Simulation summary

L12 PtAu3 [Pm-3m]; DFT (PBEsol); mean linear expansion coefficient α at room temperature 12.15 ×10⁻⁶ K⁻¹; thermodynamic Grüneisen parameter γth at room temperature 2.912; isobaric heat capacity at room temperature 102.04 J/(mol K); entropy at 298.15 K 181.24 J/(mol K)
Nb₃Ta [Fm3̄m]; PET-OMAD-S (machine-learned potential); mean linear expansion coefficient α at room temperature 8.090 ×10⁻⁶ K⁻¹; thermodynamic Grüneisen parameter γth at room temperature 1.638; isobaric heat capacity at room temperature 97.52 J/(mol K); entropy at 298.15 K 156.08 J/(mol K)
CdBa [Pm3̄m]; PET-OMAD-S (machine-learned potential); mean linear expansion coefficient α at room temperature 21.18 ×10⁻⁶ K⁻¹; thermodynamic Grüneisen parameter γth at room temperature 1.284; isobaric heat capacity at room temperature 50.68 J/(mol K); entropy at 298.15 K 112.44 J/(mol K)
NbHf₃C₄ [Pm3̄m]; PET-OMAD-S (machine-learned potential); mean linear expansion coefficient α at room temperature 6.201 ×10⁻⁶ K⁻¹; thermodynamic Grüneisen parameter γth at room temperature 1.745; isobaric heat capacity at room temperature 152.80 J/(mol K); entropy at 298.15 K 156.88 J/(mol K)
In₄SbAs₃ [P4̄3m]; PET-OMAD-S (machine-learned potential); mean linear expansion coefficient α at room temperature 6.479 ×10⁻⁶ K⁻¹; thermodynamic Grüneisen parameter γth at room temperature 0.740; isobaric heat capacity at room temperature 192.16 J/(mol K); entropy at 298.15 K 324.56 J/(mol K)
LiNbO3-type TaLiO₃; PET-OMAD-S (machine-learned potential); mean linear expansion coefficient α at room temperature 11.15 ×10⁻⁶ K⁻¹; in-plane (⊥ c) coefficient of linear thermal expansion at room temperature 19.74 ×10⁻⁶ K⁻¹; αc at room temperature -6.046 ×10⁻⁶ K⁻¹; thermodynamic Grüneisen parameter γth at room temperature 1.370; isobaric heat capacity at room temperature 96.70 J/(mol K); entropy at 298.15 K 92.25 J/(mol K) [experimental value: linear thermal expansion coefficient = 4.1 10⁻⁶/K (single crystal, along c), linear thermal expansion coefficient = 16.1 10⁻⁶/K (single crystal, in the basal plane, 298 K), heat capacity = 99 J/(mol K), standard entropy = 90 J/(mol K) (hexagonal, 298 K)]
ZnMgSe₂ [Cm]; DFT (PBEsol); mean linear expansion coefficient α at room temperature 4.947 ×10⁻⁶ K⁻¹; thermodynamic Grüneisen parameter γth at room temperature 0.515; isobaric heat capacity at room temperature 93.48 J/(mol K); entropy at 298.15 K 141.12 J/(mol K)
V₂HfB₆ [R3̄m]; DFT (PBEsol); mean linear expansion coefficient α at room temperature 5.720 ×10⁻⁶ K⁻¹; thermodynamic Grüneisen parameter γth at room temperature 1.526; isobaric heat capacity at room temperature 143.10 J/(mol K); entropy at 298.15 K 109.89 J/(mol K)
LiI [Fm3̄m]; DFT (PBEsol); mean linear expansion coefficient α at room temperature 45.78 ×10⁻⁶ K⁻¹; thermodynamic Grüneisen parameter γth at room temperature 2.022; isobaric heat capacity at room temperature 51.78 J/(mol K); entropy at 298.15 K 82.74 J/(mol K) [experimental value: linear thermal expansion coefficient = 58 10⁻⁶/K (NaCl type), Grüneisen parameter = 2.22 (298.15 K, thermodynamic), heat capacity = 51 J/(mol K) (298.15 K, evaluated compilation), standard entropy = 85.7 J/(mol K) (298 K)]
rock-salt CsBr; PET-OMAD-S (machine-learned potential); mean linear expansion coefficient α at room temperature 39.60 ×10⁻⁶ K⁻¹; thermodynamic Grüneisen parameter γth at room temperature 1.610; isobaric heat capacity at room temperature 52.38 J/(mol K); entropy at 298.15 K 117.90 J/(mol K) [experimental value: CsBr (CsCl structure, Pm-3m): Grüneisen parameter = 1.93 (298 K, thermal expansion data); CsBr (CsCl type, Pm-3m): standard entropy = 27.1 cal/(mol K) (298 K); CsBr (Pm-3m): heat capacity = 52.93 J/(mol K) (298 K); CsBr (cubic, Pm-3m): linear thermal expansion coefficient = 48 10⁻⁶/K (single crystal)]
Ag3Pb [Pm-3m]; PET-OMAD-S (machine-learned potential); mean linear expansion coefficient α at room temperature 23.75 ×10⁻⁶ K⁻¹; thermodynamic Grüneisen parameter γth at room temperature 2.599; isobaric heat capacity at room temperature 103.88 J/(mol K); entropy at 298.15 K 201.88 J/(mol K)
rock-salt SrS [Fm3̄m]; PET-OMAD-S (machine-learned potential); mean linear expansion coefficient α at room temperature 14.33 ×10⁻⁶ K⁻¹; thermodynamic Grüneisen parameter γth at room temperature 1.501; isobaric heat capacity at room temperature 48.26 J/(mol K); entropy at 298.15 K 68.86 J/(mol K) [experimental value: linear thermal expansion coefficient = 14 10⁻⁶/K (rock salt, 298 K), heat capacity = 48.7 J/(mol K) (298 K), standard entropy = 17 cal/(mol K)]
BiMg₄Ba₂As₃ [Cm]; PET-OMAD-S (machine-learned potential); mean linear expansion coefficient α at room temperature 14.63 ×10⁻⁶ K⁻¹; thermodynamic Grüneisen parameter γth at room temperature 1.309; isobaric heat capacity at room temperature 241.4 J/(mol K); entropy at 298.15 K 375.4 J/(mol K)
zinc-blende GaP [F-43m]; DFT (PBEsol); mean linear expansion coefficient α at room temperature 5.013 ×10⁻⁶ K⁻¹; thermodynamic Grüneisen parameter γth at room temperature 0.700; isobaric heat capacity at room temperature 43.76 J/(mol K); entropy at 298.15 K 52.40 J/(mol K) [experimental value: linear thermal expansion coefficient = 5.3 10⁻⁶/K (zincblende, single crystal, 300 K, n-type, 1-8e16 cm-3), Grüneisen parameter = 0.76 (high-temperature value, thermal expansion), heat capacity = 44.2 J/(mol K) (300 K), standard entropy = 53.2 J/(mol K) (298 K)]
rock-salt KCl [Fm-3m], at 2 GPa; DFT (PBEsol); mean linear expansion coefficient α at room temperature 23.74 ×10⁻⁶ K⁻¹; thermodynamic Grüneisen parameter γth at room temperature 1.405; isobaric heat capacity at room temperature 49.52 J/(mol K); entropy at 298.15 K 76.66 J/(mol K) [experimental value: KCl (Fm-3m) at ambient pressure: linear thermal expansion coefficient = 36 10⁻⁶/K (293 to 333 K), heat capacity = 50 J/(mol K), standard entropy = 82.6 J/(mol K) (298.15 K, evaluated compilation); KCl (NaCl structure, Fm-3m) at ambient pressure: Grüneisen parameter = 1.49 (298 K, thermodynamic)]
ZnLa [Pm3̄m], under 2 GPa pressure; DFT (PBEsol); mean linear expansion coefficient α at room temperature 9.115 ×10⁻⁶ K⁻¹; thermodynamic Grüneisen parameter γth at room temperature 0.969; isobaric heat capacity at room temperature 50.64 J/(mol K); entropy at 298.15 K 94.18 J/(mol K)